## GaNiTi (space group No. 194)
r2SCAN meta-GGA results
volume: 13.6 Å^3/atom
measured: GaNiTi (P-62m): volume 14.08 Å³/atom (diffraction)

## Ni7Zn2Te (space group P4/nmm)
GGA-PBE results
volume: 13.8 Å^3/atom

## Zn17Sm2 (space group No. 166)
r2SCAN meta-GGA results
volume: 15.7 Å^3/atom
measured: volume 16.31 Å³/atom (diffraction)

## V2O5 (space group No. 20)
r2SCAN meta-GGA results
volume: 9.9 Å^3/atom
measured: V2O5 (Pmmn): volume 12.91 Å³/atom (diffraction)

## HgCa2N (space group No. 63)
r2SCAN+rVV10 results
volume: 20.9 Å^3/atom

## KCaCO3F (space group No. 187)
r2SCAN meta-GGA results
volume: 14.2 Å^3/atom
measured: volume 14.34 Å³/atom (295 K, diffraction)

## Cr (space group No. 229), at a pressure of 2 GPa
r2SCAN meta-GGA results
volume: 11.1 Å^3/atom
measured: Cr (Im-3m) at ambient pressure: volume 11.99 Å³/atom (diffraction)

## D022 Al3Ta (space group No. 139)
MACE-MPA-0 (machine-learned potential) results
volume: 15.3 Å^3/atom
measured: volume 15.75 Å³/atom (293 K, diffraction)

## Rh3Cu5O8 (space group No. 166)
r2SCAN meta-GGA results
volume: 11.5 Å^3/atom

## Co2Fe3Y (space group No. 44)
r2SCAN meta-GGA results
volume: 14.1 Å^3/atom

## MoSeBr (space group No. 216)
optB86b-vdW results
volume: 21.9 Å^3/atom

## Al2NiTi (space group No. 63)
r2SCAN meta-GGA results
volume: 14.3 Å^3/atom

## TiSe (space group No. 194)
GGA-PBEsol results
volume: 16.5 Å^3/atom
measured: volume 17.06 Å³/atom (diffraction)

## stishovite (SiO2), at a pressure of 2 GPa
GGA-PBEsol results
volume: 7.8 Å^3/atom
measured: SiO2 (P42/mnm) at ambient pressure: volume 7.75 Å³/atom (diffraction)

## RbCsBr4Cl2 (space group No. 31), NSP calculation
r2SCAN+rVV10 results
volume: 34.7 Å^3/atom

## HgBi2Se2Br4 (space group No. 12)
r2SCAN meta-GGA results
volume: 30.5 Å^3/atom